crystal, space group, system, measured, functional, remark, result
Nb3Si2, P4/mbm, "Nb–Si antisite pair, charge: 0", -, r²SCAN, -, ΔE for site exchange of a nearby atom pair 4.29 eV
HgZn4Te5, I-4m2, -, -, PET-OMat-S (machine-learned potential), -, lowest ω_opt(Γ) (< 0 if imaginary) 26.81 1/cm
L12 ZrPt3, -, "(111) surface, 6.9 Å film", -, vdW-DF-cx, doubtful: it includes the strain energy of another functional's geometry, surface energy 2.40 J/m²
C10H10I2CdN6O2, P-1, -, -, rVV10, -, heat of formation -0.28 eV per atom
Zn3Cd2In2S8, F222, "-3.6% biaxial strain in the (001) plane, other dimensions held", -, r²SCAN, -, lowest ω_opt(Γ) (< 0 if imaginary) 33.83 1/cm
Mn2Fe3Ga3, C2/m, "double counting: fixed, bands: r2scan, kelvin: 600", -, r²SCAN+DMFT at 600 K with a fixed double counting, -, "spectral weight on magnetic ions normalised to the total at the poorer edge of the DMFT energy gap, assigned 0 if there is no gap or a broad band sets it 0.00 %"
BaRhSn4, Cmcm, -, -, r²SCAN, -, rigidity modulus 26 GPa; modulus of elasticity in tension 69 GPa
LaBiS3, P2_1/m, -, -, r²SCAN+rVV10, without LO-TO splitting, highest Γ-point phonon frequency 307 1/cm
Rh2Pt8Sn, C2/m, -, -, r²SCAN, -, electric field gradient Vzz at Rh -1.45 ×10²¹ V/m²; electric field gradient Vzz at Sn 1.49 ×10²¹ V/m²; (Vxx − Vyy)/Vzz at the Sn site 0.75
MgZrPdHg, F-43m, -, -, MS-B86bl, -, calculated E_gap 0.00 eV
Mg4NiIn, Immm, -, -, r²SCAN, -, rigidity modulus 23.0 GPa; modulus of elasticity in tension 59.6 GPa; Poisson's ratio 0.30; theoretical density 3.72 g/cm³; bulk modulus of elasticity 48.6 GPa; elastic anisotropy (universal index) 1.3
MgNi2Ga, P4/mmm, on the lattice of MgPd2Ga, -, HSE, -, lowest ω_opt(Γ) (< 0 if imaginary) 88.97 1/cm
Mg4Sc5In3S16, P1, (1-10) surface, -, r²SCAN+rVV10, -, surface energy 0.79 J/m²
ordered Hg0.5Cd0.5Te, Pmn2_1, "cadmium-site lithium, in the growth that favours it most", -, r²SCAN+rVV10 with HSE06 band edges, -, ΔHf (EF = E_VBM + Eg/2) 0.28 eV
sodium pyrosulfate, P-1, -, -, HSE, -, optical dielectric constant 2.22; refractive index 1.49; optical birefringence 0.050; below-bandgap Fresnel reflectance 0.039; electronic contribution to the polarizability 9.63 Å³ per formula unit
Ag2Al2Te3Se, C2, -, -, r²SCAN+rVV10 and r²SCAN, -, elastic constant C11 73.6 GPa; elastic constant C12 44.9 GPa; elastic constant C13 37.1 GPa; elastic constant C22 69.1 GPa; elastic constant C23 45.2 GPa; elastic constant C33 73.6 GPa
C10H12FeN6O2PdS4, P-1, -, -, r²SCAN+rVV10, -, total magnetic moment per atom 0.00 μB per atom
spinel Lu2MgSe4, -, at 600 K, -, r²SCAN+rVV10, -, 50% quantile of the κL-weighted phonon frequency distribution for a 100 nm grain size 39 1/cm; 90% quantile of the κL-weighted phonon frequency distribution for a 100 nm grain size 103 1/cm
TlCdBr3, Pnma, -, -, r²SCAN+rVV10, -, rigidity modulus 11.3 GPa; modulus of elasticity in tension 29.9 GPa; Poisson's ratio 0.32; theoretical density 6.28 g/cm³; bulk modulus of elasticity 27.0 GPa; elastic anisotropy (universal index) 0.52
CaWF5, C2/c, -, -, r²SCAN+U and HSE06, -, optical dielectric constant 2.22; ionic contribution to the dielectric constant 3.05; refractive index 1.49; optical birefringence 0.025; below-bandgap Fresnel reflectance 0.039; electronic contribution to the polarizability 7.70 Å³ per formula unit
C16H16I2O14Zn2, C2, electron transport, -, HSE06 with spin–orbit coupling, "The electrons are so heavy that they may hop rather than move in bands, which the calculation assumes", peak relaxation-time-normalized power factor at 300 K 1.2 ×10¹⁰ W/(m K² s); peak relaxation-time-normalized power factor at 600 K 0.75 ×10¹⁰ W/(m K² s); peak relaxation-time-normalized power factor at 900 K 0.71 ×10¹⁰ W/(m K² s)
Y4Ru2Pd, R-3m, -, -, r²SCAN, -, energy width ΔE of the hyperbolic window 0.00 eV; average interband contribution to Im(ε) in the 800–2500 nm range 39
Sr2Cu2ZnO2Se2, I4/mmm, -, -, r²SCAN with spin–orbit coupling, -, spin splitting ΔEVB 0.00 meV; k-linear spin-splitting coefficient of the valence band 0.00 eV Å; spin splitting of the conduction band 0.00 meV; conduction-band spin-splitting coefficient α 0.00 eV Å
Mg2Zn4Se5Te, P3m1, -, -, r²SCAN, -, lowest ω_opt(Γ) (< 0 if imaginary) 25.41 1/cm
CuAu-ordered CuInS2, P-4m2, +3% biaxial strain in the (100) plane, unstrained CuInS2 (I-42d): highest zone-centre phonon = 328 cm⁻¹ (infrared spectroscopy), r²SCAN, without LO-TO splitting, highest Γ-point phonon frequency 292 1/cm
CuAl4As3TeSe, Imm2, (101) surface, -, r²SCAN, may be polar, surface energy 0.72 J/m²
Zn2CoF6, P4_2/mnm, -, -, r²SCAN+U, the magnetic order is undecided, maximum on-site magnetic moment 2.64 μ_B; magnetization 0.00 T; energy change from FM to the most stable non-FM ordering 0.0 meV per magnetic atom
cobalt arsenate, P2_1/c, -, -, "PET-OMat corrected by r²SCAN+U, by classical dynamics", -, "average linear CTE (300–1200 K, MD with a DFT-corrected MLIP) 13.1 ppm/K"
NaAlO2, Pna21, -, -, r²SCAN, signs depend on the cell's orientation, electronic contribution to the Pockels coefficient r33 0.35 pm/V; electronic contribution to the Pockels coefficient r23 -0.11 pm/V; electronic contribution to the Pockels coefficient r51 -0.14 pm/V; electronic contribution to the Pockels coefficient r42 -0.11 pm/V; electronic contribution to the Pockels coefficient r13 -0.14 pm/V
EuPO4, P21/c, -, -, r²SCAN, -, formation energy relative to the convex hull 0.0 meV per atom; cohesive energy of the solid 5.79 eV per atom; theoretical density 5.75 g/cm³
Cs4Ga2Se5, P-1, at 300 K, -, r²SCAN+rVV10, -, intragranular κ_lat along the a axis (grain size 100 nm) 0.25 W m⁻¹ K⁻¹; phonon thermal conductivity in the b direction inside one 100 nm grain 0.40 W m⁻¹ K⁻¹; κL along c in a single 100 nm grain 0.35 W m⁻¹ K⁻¹
SrCdZnO3, P21/m, -, -, r²SCAN, -, conduction-band density-of-states effective mass 0.29 m_e; electron effective density of states (Nc) at 300 K 3.9e+18 cm^-3; spacing of the two lowest CBs 2.62 eV; hole mass 1.6 m_e; effective hole mass for density of states calculations 4.1 m_e; effective DOS Nv (T = 300 K) 2.1e+20 cm^-3